Simulation summary

| compound | space group | case | method | result | experimental value |
|---|---|---|---|---|---|
| Mg4La5Al intermetallic | P4/mmm, tetragonal | neutral Al antisite on the Mg site (14-fold site), periodic cell with 40 atoms | HSE06 | density of states within about 0.4 eV of the Fermi energy 0.786 states/eV per atom | - |
| zincblende CdSe | F-43m, cubic | temperature: 300 K | r2SCAN+rVV10 | phononic part of the thermal conductivity 7.1 W m-1 K-1; monoisotopic lattice thermal conductivity 7.3 W m-1 K-1; κ_lat (grain size 100 nm) 3.3 W m-1 K-1; lattice heat diffusivity 5.0 mm²/s; volumetric specific heat at constant volume 1.41 MJ/(m³ K); mode-heat-capacity-weighted average anharmonic linewidth as a percentage of frequency 2.6 | CdSe (P63mc): thermal conductivity 9 W/(m K) (295 K) |
| YBi3 intermetallic | Pmm2, orthorhombic | - | r2SCAN+rVV10 | unscreened Drude plasma energy 2.04 eV; lowest bare plasma energy over all polarisations 1.32 eV; position of the lowest plasmon resonance 13.81 eV; plasmonic figure of merit −ε′/ε″ at 633 nm 0.08; solar absorptance αs (opaque) 39 %; visible light transmittance of a 10 nm film 16 % | - |
| Ag(001) on B-ended Ta2B(001) (CuAl2 structure) | - | - | r2SCAN+rVV10 | work of separation (WoS) 2.80 J/m²; interfacial work of adhesion (bounded above by 2γ of the metal) 2.59 J/m²; Young contact angle θY 0 °; separation between the metal and substrate slabs 1.77 Å | - |
| P4/mmm TiAlN2(001) [rock salt (100)] on P63/mmc La(0001) | - | - | r2SCAN+rVV10 | work of interfacial separation 1.60 J/m²; minimum atom–atom distance between film and substrate 2.78 Å; contact potential difference Φ(TiAlN2) − Φ(La) -1.73 eV | - |
| gamma-CuI | F-43m | - | HSEsol | ε_inf 5.18 | electronic permittivity 5.5 (optical dielectric constant) |
| CuZnSi2O6 | C2/c, monoclinic | - | HSE06 | magnitude of the largest Cu magnetic moment within atomic spheres 0.78 μB | - |
| MgNi2Ga2 | P4/mbm | - | r2SCAN | ρ × λ (worst axis) 14.5 ×10⁻¹⁶ Ω m² | - |
| half-Heusler LiGaSi | - | free carriers (electrons) | HSE06 + spin-orbit coupling | Seebeck coefficient at 600 K and a carrier concentration of 1e+18 cm⁻³ -435 μV K⁻¹; Seebeck coefficient at 600 K and a carrier concentration of 1e+19 cm⁻³ -374 μV K⁻¹; Seebeck coefficient at 600 K and a carrier concentration of 1e+20 cm⁻³ -189 μV K⁻¹; Seebeck coefficient at 600 K and a carrier concentration of 1e+21 cm⁻³ -80 μV K⁻¹ | - |
| Nb2Tl | I4/mmm | - | r2SCAN-L | density of states within about 0.2 eV of the Fermi energy 0.781 states/eV per atom; mean Fermi velocity ⟨vF⟩ 3.558 10⁵ m/s | - |
| Ti4Mn3Rh intermetallic | P4/mmm, tetragonal | - | r2SCAN | E_f -0.32 eV atom⁻¹ | - |
| Nb4N5 | I4/m | -0.8% biaxial strain in the (001) plane | PET-MAD-S 1.6 (machine-learned potential) | lowest optical-branch frequency at the BZ center (negative for an imaginary mode) 134.0 cm-1 | - |
| Ca2RhSnGe (calcium rhodium tin germanide) | C2/m, monoclinic | - | r2SCAN | real permittivity ε′ at 633 nm 3.2; imaginary permittivity ε″ at 633 nm 19 | - |
| Rb2BaHgF8 (rubidium barium mercury fluoride) | P2/m, monoclinic | - | r2SCAN | absolute value of the spin moment μS at the Hg site (SOC included) 0.54 μB; net spin moment with SOC 1.95 μB per formula unit | - |
| RbGaPo2 | C2/c, monoclinic | - | HSE06 | calculated smallest direct gap 1.90 eV; calculated band gap including spin-orbit coupling 1.12 eV; ρ 5.60 g/cc; decomposition energy (negative if stable) 14 meV atom⁻¹ | - |
| Ca2CuIn3 intermetallic | Cm, monoclinic | - | r2SCAN | elastic stiffness C44 33.6 GPa; elastic stiffness C55 28.9 GPa; elastic stiffness C66 31.5 GPa; elastic stiffness C15 4.1 GPa; elastic stiffness C25 9.1 GPa; elastic stiffness C35 0.5 GPa | - |